{"compound": "AlAs₃In₃N", "space_group": "R3m", "method": "SOGGA", "computed band gap Eg [eV]": 0.00}
{"compound": "NV₃Zn₂", "space_group": "P4₁32", "method": "r²SCAN", "average on-site force constant of V [N/m]": 226, "average on-site force constant of Zn [N/m]": 167, "average on-site force constant of N [N/m]": 267}
{"compound": "GeSrTe₃", "space_group": "P2₁/c", "method": "r2SCAN+rVV10", "hull distance [meV per atom]": 88, "E_coh per atom [eV/atom]": 3.46, "volumetric mass density [g/cm3]": 5.01, "energy of formation including the spin-orbit interaction [eV/atom]": -0.753}
{"compound": "ordered MgBr₀.₅Cl₁.₅", "space_group": "R3̄m", "system": "interstitial H", "method": "HSE", "remark": "further charges may be stable", "(+/-) thermodynamic transition level above the valence band edge [eV]": 3.83, "(+/-) thermodynamic transition level below the conduction band edge [eV]": 2.69}
{"compound": "orthorhombic NbB (010)/cubic Si (110)", "method": "r2SCAN+rVV10", "minimum atom–atom distance between film and substrate [Å]": 2.32, "potential step due to the interface dipole [eV]": -1.12}
{"compound": "NdIrH6", "space_group": "R-3m", "method": "r²SCAN", "average QTAIM charge of Nd [e]": 2.07, "average QTAIM charge of Ir [e]": -0.02, "average QTAIM charge of H [e]": -0.34}
{"compound": "Sr4V2O4(Se2O5)(SeO3)4", "space_group": "Fdd2", "method": "PBE0", "computed band gap Eg [eV]": 5.01, "measured": "band gap = 2.66 eV (powder, UV-vis diffuse reflectance)"}
{"compound": "Ni₇Pt", "space_group": "P6̄m2", "system": "under uniaxial strain of +1.5% in the [112̄0] direction, other dimensions fixed", "method": "GGA-PBEsol", "electronic density of states near the Fermi level (within about 0.2 eV) [states/eV per atom]": 1.930, "spin polarisation in the vicinity of the Fermi level [%]": -80.03, "largest local magnetic moment (spin contribution) [Bohr magnetons]": 0.722, "total energy per atom referenced to zero strain [meV per atom]": 2.924, "tension-positive uniaxial stress [GPa]": 5.172}